## Mg<sub>2</sub>PdO<sub>4</sub> (Imma)
r²SCAN results
bulk-to-shear modulus ratio: 2.40
speed of longitudinal sound waves: 7.07 km/s
v<sub>t</sub>: 3.66 km/s
Debye velocity: 4.10 km/s
T<sub>D</sub>: 550 K
minimal lattice thermal conductivity (k<sub>min</sub>): 1.6 W/(m K)

## YMgIr (Pnma)
r²SCAN results
remark: metallic, and in good metals electrons carry most of the heat
bulk-to-shear modulus ratio: 2.47
speed of longitudinal sound waves: 4.31 km/s
v<sub>t</sub>: 2.21 km/s
Debye velocity: 2.47 km/s
T<sub>D</sub>: 269 K
minimal lattice thermal conductivity (k<sub>min</sub>): 0.65 W/(m K)

## Sr<sub>3</sub>WN<sub>4</sub> (Pmn2<sub>1</sub>)
r²SCAN results
bulk-to-shear modulus ratio: 4.44
speed of longitudinal sound waves: 4.33 km/s
v<sub>t</sub>: 1.80 km/s
Debye velocity: 2.04 km/s
T<sub>D</sub>: 226 K
minimal lattice thermal conductivity (k<sub>min</sub>): 0.61 W/(m K)

## ye'elimite (Ca<sub>4</sub>Al<sub>6</sub>O<sub>12</sub>(SO<sub>4</sub>)) (I-43m)
r²SCAN results
bulk-to-shear modulus ratio: 2.69
speed of longitudinal sound waves: 7.59 km/s
v<sub>t</sub>: 3.79 km/s
Debye velocity: 4.25 km/s
T<sub>D</sub>: 513 K
minimal lattice thermal conductivity (k<sub>min</sub>): 1.4 W/(m K)

## Sr2LaRuO6 (P2_1/c)
r²SCAN results
bulk-to-shear modulus ratio: 2.56
speed of longitudinal sound waves: 5.94 km/s
v<sub>t</sub>: 3.01 km/s
Debye velocity: 3.37 km/s
T<sub>D</sub>: 410 K
minimal lattice thermal conductivity (k<sub>min</sub>): 1.1 W/(m K)

## Sr<sub>3</sub>Pd<sub>2</sub>O<sub>6</sub> (C2/c)
r²SCAN results
bulk-to-shear modulus ratio: 2.02
speed of longitudinal sound waves: 5.40 km/s
v<sub>t</sub>: 2.95 km/s
Debye velocity: 3.29 km/s
T<sub>D</sub>: 405 K
minimal lattice thermal conductivity (k<sub>min</sub>): 1.1 W/(m K)

## B2 CoAl (Pm-3m)
r²SCAN results
remark: metallic, and in good metals electrons carry most of the heat
bulk-to-shear modulus ratio: 1.29
speed of longitudinal sound waves: 7.57 km/s
v<sub>t</sub>: 4.68 km/s
Debye velocity: 5.16 km/s
T<sub>D</sub>: 683 K
minimal lattice thermal conductivity (k<sub>min</sub>): 1.9 W/(m K)
experiment: Debye temperature 630 K (calorimetric, adiabatic low-temperature calorimetry)

## SrTiF6 (Fm-3m)
r²SCAN results
bulk-to-shear modulus ratio: 2.70
speed of longitudinal sound waves: 5.51 km/s
v<sub>t</sub>: 2.74 km/s
Debye velocity: 3.08 km/s
T<sub>D</sub>: 339 K
minimal lattice thermal conductivity (k<sub>min</sub>): 0.84 W/(m K)

## MnPd<sub>3</sub>Au<sub>2</sub> (Cmmm)
r²SCAN results
bulk-to-shear modulus ratio: 3.41
speed of longitudinal sound waves: 4.04 km/s
v<sub>t</sub>: 1.86 km/s
Debye velocity: 2.09 km/s
T<sub>D</sub>: 248 K
minimal lattice thermal conductivity (k<sub>min</sub>): 0.69 W/(m K)

## Nb<sub>3</sub>V<sub>3</sub>N (Fd-3m)
r²SCAN results
remark: metallic, and in good metals electrons carry most of the heat
bulk-to-shear modulus ratio: 2.36
speed of longitudinal sound waves: 6.79 km/s
v<sub>t</sub>: 3.53 km/s
Debye velocity: 3.95 km/s
T<sub>D</sub>: 487 K
minimal lattice thermal conductivity (k<sub>min</sub>): 1.3 W/(m K)

## AgRh5S8 (F-43m)
r²SCAN results
remark: metallic, and in good metals electrons carry most of the heat
bulk-to-shear modulus ratio: 4.23
speed of longitudinal sound waves: 5.12 km/s
v<sub>t</sub>: 2.17 km/s
Debye velocity: 2.45 km/s
T<sub>D</sub>: 280 K
minimal lattice thermal conductivity (k<sub>min</sub>): 0.77 W/(m K)

## TiPtIn<sub>2</sub> (Cmcm)
r²SCAN results
remark: metallic, and in good metals electrons carry most of the heat
bulk-to-shear modulus ratio: 3.45
speed of longitudinal sound waves: 3.70 km/s
v<sub>t</sub>: 1.69 km/s
Debye velocity: 1.91 km/s
T<sub>D</sub>: 210 K
minimal lattice thermal conductivity (k<sub>min</sub>): 0.54 W/(m K)

## BaMoO4 (I41/amd)
r²SCAN results
bulk-to-shear modulus ratio: 4.28
speed of longitudinal sound waves: 4.14 km/s
v<sub>t</sub>: 1.75 km/s
Debye velocity: 1.98 km/s
T<sub>D</sub>: 220 K
minimal lattice thermal conductivity (k<sub>min</sub>): 0.59 W/(m K)
experiment: BaMoO4 (I41/a): Debye temperature 295 K (calorimetric, relaxation calorimetry at very low temperatures)

## MnFeSi<sub>2</sub>O<sub>6</sub> (C2/c)
r2SCAN+U results
bulk-to-shear modulus ratio: 1.88
speed of longitudinal sound waves: 6.39 km/s
v<sub>t</sub>: 3.56 km/s
Debye velocity: 3.97 km/s
T<sub>D</sub>: 523 K
minimal lattice thermal conductivity (k<sub>min</sub>): 1.5 W/(m K)

## CaLaMg (P4/nmm)
r²SCAN results
remark: metallic, and in good metals electrons carry most of the heat
bulk-to-shear modulus ratio: 1.46
speed of longitudinal sound waves: 3.81 km/s
v<sub>t</sub>: 2.28 km/s
Debye velocity: 2.52 km/s
T<sub>D</sub>: 231 K
minimal lattice thermal conductivity (k<sub>min</sub>): 0.44 W/(m K)

## PdRhO4 (P21/c)
r²SCAN results
bulk-to-shear modulus ratio: 2.15
speed of longitudinal sound waves: 6.96 km/s
v<sub>t</sub>: 3.73 km/s
Debye velocity: 4.17 km/s
T<sub>D</sub>: 568 K
minimal lattice thermal conductivity (k<sub>min</sub>): 1.7 W/(m K)

## SrAg2ZnAl (Imm2)
r²SCAN results
remark: metallic, and in good metals electrons carry most of the heat
bulk-to-shear modulus ratio: 3.65
speed of longitudinal sound waves: 3.70 km/s
v<sub>t</sub>: 1.66 km/s
Debye velocity: 1.87 km/s
T<sub>D</sub>: 199 K
minimal lattice thermal conductivity (k<sub>min</sub>): 0.50 W/(m K)

## YCu3Pt4O12 (Im-3)
r²SCAN results
remark: metallic, and in good metals electrons carry most of the heat
bulk-to-shear modulus ratio: 4.38
speed of longitudinal sound waves: 5.51 km/s
v<sub>t</sub>: 2.30 km/s
Debye velocity: 2.61 km/s
T<sub>D</sub>: 352 K
minimal lattice thermal conductivity (k<sub>min</sub>): 1.2 W/(m K)

## Ta<sub>2</sub>WRh<sub>9</sub> (P4/mmm)
r²SCAN results
remark: metallic, and in good metals electrons carry most of the heat
bulk-to-shear modulus ratio: 1.73
speed of longitudinal sound waves: 6.05 km/s
v<sub>t</sub>: 3.45 km/s
Debye velocity: 3.84 km/s
T<sub>D</sub>: 471 K
minimal lattice thermal conductivity (k<sub>min</sub>): 1.2 W/(m K)

## Ba<sub>4</sub>ZrTi<sub>3</sub>O<sub>12</sub> (R-3m)
r²SCAN results
bulk-to-shear modulus ratio: 2.27
speed of longitudinal sound waves: 6.17 km/s
v<sub>t</sub>: 3.25 km/s
Debye velocity: 3.63 km/s
T<sub>D</sub>: 448 K
minimal lattice thermal conductivity (k<sub>min</sub>): 1.2 W/(m K)

## SmIrGe2 (Immm)
r²SCAN results
remark: metallic, and in good metals electrons carry most of the heat
bulk-to-shear modulus ratio: 2.05
speed of longitudinal sound waves: 4.54 km/s
v<sub>t</sub>: 2.47 km/s
Debye velocity: 2.76 km/s
T<sub>D</sub>: 305 K
minimal lattice thermal conductivity (k<sub>min</sub>): 0.73 W/(m K)

## La<sub>2</sub>RhZn<sub>3</sub>Ga<sub>4</sub> (P-4m2)
r²SCAN results
remark: metallic, and in good metals electrons carry most of the heat
bulk-to-shear modulus ratio: 2.36
speed of longitudinal sound waves: 4.32 km/s
v<sub>t</sub>: 2.25 km/s
Debye velocity: 2.52 km/s
T<sub>D</sub>: 279 K
minimal lattice thermal conductivity (k<sub>min</sub>): 0.68 W/(m K)

## Ca5ScMg6 (Immm)
r²SCAN results
remark: metallic, and in good metals electrons carry most of the heat
bulk-to-shear modulus ratio: 1.68
speed of longitudinal sound waves: 5.39 km/s
v<sub>t</sub>: 3.11 km/s
Debye velocity: 3.45 km/s
T<sub>D</sub>: 332 K
minimal lattice thermal conductivity (k<sub>min</sub>): 0.67 W/(m K)

## Ruddlesden-Popper SrGd<sub>2</sub>Al<sub>2</sub>O<sub>7</sub>
r²SCAN results
bulk-to-shear modulus ratio: 1.64
speed of longitudinal sound waves: 7.00 km/s
v<sub>t</sub>: 4.06 km/s
Debye velocity: 4.50 km/s
T<sub>D</sub>: 597 K
minimal lattice thermal conductivity (k<sub>min</sub>): 1.7 W/(m K)
experiment: mean speed of sound 4.596 km/s (polycrystal, 95.5% dense, ultrasonic); SrGd2Al2O7 (alloy, I4/mmm): Debye temperature 590 K (95.5% dense, from elastic constants, from ultrasonic sound velocities)